* LiNa3I4 (Pm-3m): PBEsol crystallographic density Dx 3.872 g/cc, mean nearest-neighbour distance 3.151 Å, cell parameter a 6.302 Å, average distance from Na to its 6 nearest neighbors 3.151 Å, average distance from Li to its 6 nearest neighbors 3.151 Å
* orthorhombic trilithium hexafluorovanadate: r2SCAN+U crystallographic density Dx 3.07 g/cc, ΔE vs. competing phases -1 meV per atom
* barium iron tantalate (Fm-3m): r2SCAN+U magnetic moment per atom 0.00 μ_B/atom
* tetragonal titanium(II) hydride: PBEsol bulk modulus K 151 GPa; vs lab value: bulk modulus = 146 GPa (powder, synchrotron X-ray diffraction in a diamond anvil cell to 34 GPa)
* rock-salt niobium(IV) carbide (Fm-3m), +1.6% (111) biaxial strain, out-of-plane dimension fixed: PBEsol lowest optical phonon frequency at Γ (imaginary shown as negative) 506.0 cm^-1
* ZnSrAsF (P4/nmm): r²SCAN atomic volume 19.1 Å³/atom
* PbHgSe2 (P3m1): PBE harmonic mean of the directional hole effective masses 0.487 m₀
* rock-salt calcium monoselenide, biaxially strained by -2% in the (001) plane: PBE computed Eg (direct) 2.805 eV; vs lab value: unstrained CaSe (Fm-3m): smallest direct gap = 4.9 eV (at an unstated temperature)